Computed values

calcium lanthanum ruthenium oxide Ca2LaRuO6 (Pc), at T = 300 K / r2SCAN / lattice contribution to the thermal conductivity: 2.1 W/(m·K) / κL (isotopically pure): 2.1 W/(m·K) / κL at 100 nm grain size: 1.6 W/(m·K) / lattice thermal diffusivity: 0.83 mm²/s / isochoric volumetric heat capacity: 2.52 MJ/(m³ K) / anharmonic phonon linewidth as a percentage of phonon frequency (weighted by heat capacity): 3.2
baddeleyite-type TiO2 (P21/c), at 300 K / r2SCAN / a-axis phonon thermal conductivity κph: 9.3 W/(m·K) / lattice thermal conductivity along [010]: 9.6 W/(m·K) / lattice thermal conductivity along the c axis: 9.1 W/(m·K) [experiment: TiO2 (P42/mnm): thermal conductivity 9.3 W/(m K) (along c, 295 K, time-domain thermoreflectance); TiO2 (phase not stated): thermal conductivity 7.11 W/(m K) (in the basal plane, 340 K)]
IrRuLaBa3O9 (P63mc), at T = 300 K / r2SCAN / a-axis phonon thermal conductivity κph: 1.1 W/(m·K) / lattice thermal conductivity along [010]: 1.1 W/(m·K) / lattice thermal conductivity along the c axis: 0.82 W/(m·K)
bismuth gallium telluride BiGaTe (Pm), at T = 300 K / r2SCAN+rVV10 / lattice contribution to the thermal conductivity: 2.7 W/(m·K) / κL (isotopically pure): 2.7 W/(m·K) / κL at 100 nm grain size: 1.7 W/(m·K) / lattice thermal diffusivity: 2.3 mm²/s / isochoric volumetric heat capacity: 1.15 MJ/(m³ K) / anharmonic phonon linewidth as a percentage of phonon frequency (weighted by heat capacity): 0.96
Ca5Ge3O11 (P-1), at T = 300 K / r2SCAN / lattice contribution to the thermal conductivity: 2.0 W/(m·K) / κL (isotopically pure): 2.0 W/(m·K) / κL at 100 nm grain size: 1.8 W/(m·K) / lattice thermal diffusivity: 0.86 mm²/s / isochoric volumetric heat capacity: 2.33 MJ/(m³ K) / anharmonic phonon linewidth as a percentage of phonon frequency (weighted by heat capacity): 3.2
SbSiTe3 (R-3), at T = 300 K / r2SCAN+rVV10 / a-axis phonon thermal conductivity κph: 2.6 W/(m·K) / lattice thermal conductivity along [010]: 2.6 W/(m·K) / lattice thermal conductivity along the c axis: 0.74 W/(m·K) [experiment: thermal conductivity 1 W/(m K) (polycrystal, 310 K, less the electrons' part)]
Co2FeSnO6 (R3), at 600 K / r2SCAN+U / a-axis phonon thermal conductivity κph: 6.2 W/(m·K) / lattice thermal conductivity along [010]: 6.2 W/(m·K) / lattice thermal conductivity along the c axis: 6.8 W/(m·K)
vanadium cobalt antimonide V4Co5Sb5 (I-4), at T = 300 K / r2SCAN / lattice contribution to the thermal conductivity: 12 W/(m·K) / κL (isotopically pure): 12 W/(m·K) / κL at 100 nm grain size: 5.8 W/(m·K) / lattice thermal diffusivity: 5.5 mm²/s / isochoric volumetric heat capacity: 2.25 MJ/(m³ K) / anharmonic phonon linewidth as a percentage of phonon frequency (weighted by heat capacity): 0.51
tin sulfide SnS (P212121), at T = 300 K / r2SCAN+rVV10 / a-axis phonon thermal conductivity κph: 1.7 W/(m·K) / lattice thermal conductivity along [010]: 1.2 W/(m·K) / lattice thermal conductivity along the c axis: 1.2 W/(m·K) [experiment: SnS (Pnma): thermal conductivity 3.03 W/(m K) (single crystal, 298 K, lattice part, before Se alloying), thermal conductivity 1.23 W/(m K) (polycrystal, 295 K, less the electrons' part, laser flash)]
CrDyTeO6 (P-31c), at T = 300 K / r2SCAN+U / a-axis phonon thermal conductivity κph: 12 W/(m·K) / lattice thermal conductivity along [010]: 12 W/(m·K) / lattice thermal conductivity along the c axis: 10 W/(m·K)
strontium gallium oxide SrGa4O7 (Pmn21), at T = 300 K / r2SCAN / a-axis phonon thermal conductivity κph: 1.1 W/(m·K) / lattice thermal conductivity along [010]: 1.1 W/(m·K) / lattice thermal conductivity along the c axis: 1.3 W/(m·K)
Al2Cu2Se3S (C2), at T = 600 K / r2SCAN / a-axis phonon thermal conductivity κph: 2.7 W/(m·K) / lattice thermal conductivity along [010]: 2.5 W/(m·K) / lattice thermal conductivity along the c axis: 2.5 W/(m·K)